Calculated properties

According to r2SCAN, CoB (Pnma) has a shear modulus μ of 164 GPa and a Young's modulus of 422 GPa.
According to r2SCAN+rVV10 shifted to the HSE06 gap, RbCuInBr6 (P1) has a theoretical absorption onset energy minus bandgap of 0.10 eV, an energy at which direct absorption first reaches 10 per micrometre of 2.16 eV, an α_dir(589 nm) of 0.00 per μm and a η_max of an ideal 0.5 μm thick solar cell (direct transitions only) of 16.7 %.
According to r2SCAN with HSE06 band edges, selenium-site fluorine in ordered AgGaSe1.5S0.5 (C2) (Wyckoff position 2a at (0, 0.72, 0), chemical potentials most favourable to the defect) has a formation energy for E_F in the middle of the band gap of 1.17 eV.
According to r2SCAN+U, Fr3Ni2O4 (P2_1/m) has an energy above the hull (EAH) of 13 meV per atom, a D_calc of 7.50 g/cm^3 and an E_form (SOC) of -1.198 eV atom⁻¹.
At the r2SCAN+U level, Sr3CoMn2O9 (C2/m) shows a minimum manganese–oxygen bond distance d_min of 1.86 Å, a minimum cobalt–oxygen bond distance d_min of 1.95 Å and a minimum strontium–oxygen bond distance d_min of 2.70 Å.
At the r2SCAN+rVV10 level, a dilute Cr solute in 1T-VSe2 (P-3m1) (remark: it replaces V; with a chemical potential of -2.55 eV for the replaced atom) shows a ΔH_sol (elemental solute reference) of -2.02 eV.
At the r2SCAN+rVV10 with HSE06 band edges level, SrO(100) covered by Ta(100) (remark: this method failed a lab check: a barrier's change between two metals on one substrate) shows a Schottky barrier to the conduction band of 0.426 eV and a Schottky barrier to the valence band of 4.35 eV.
Experimentally, PbO (P4/nmm) has a smallest direct gap of 2.84 eV (300 K, optical absorption). According to r2SCAN, PbO (I4/m) has a theoretical lowest direct bandgap of 2.181 eV.
At the r2SCAN+rVV10 level, C10H24CdCl2N4S2 (P-1) shows a hole effective mass along [100] of 2.2 m_e and a hole effective mass at 14 degrees from the crystallographic c direction of 23 m_e.
At the r2SCAN level, ScPd15Pb4 (113) (P4/mmm) shows a surface energy γ of 1.3 J/m^2.
At the r2SCAN+SOC level, holes in the valence band of Y2MgPdO6 (P2_1/c) shows a Seebeck coefficient S at T = 300 K and doping concentration 1e+18 cm⁻³ of 657 μV/K, a Seebeck coefficient S at T = 300 K and doping concentration 1e+19 cm⁻³ of 460 μV/K, a Seebeck coefficient S at T = 300 K and doping concentration 1e+20 cm⁻³ of 273 μV/K and a Seebeck coefficient S at T = 300 K and doping concentration 1e+21 cm⁻³ of 127 μV/K.
At the r2SCAN+U level, Ca2CoF6 (P2_1/c) shows an energy above the hull (EAH) of 81 meV per atom and a D_calc of 3.40 g/cm^3.
According to r2SCAN, Sc4Rh2Au (R-3m) has a bulk resistivity times mean free path along the axis where the product is largest of 19.8 ×10⁻¹⁶ Ω m².
According to r2SCAN+rVV10, Cu(111) on CuScS2(11-20) (remark: this method failed a lab check: work of separation) has a work per unit area to separate the interface into two free surfaces of 1.47 J/m^2.
According to r2SCAN with HSE06 band edges, bismuth-site tin in monoclinic Ba2BiTaO6 (remark: The perfect crystal gains by a distortion that a defect or a carrier set off in another calculation, so it is probably unstable at 0 K, and these numbers are for the undistorted form) has a charge-state transition level (+/-) referenced to the VBM of 2.55 eV and a charge-state transition level (+/-) under the CBM of 0.98 eV.
According to r2SCAN+SOC, the (101) surface of PtAl4Ge (P4/mmm) (3.4 Å film) has a density of electronic states g(E) within roughly 0.2 eV on either side of the Fermi level of 0.285 states/eV per atom.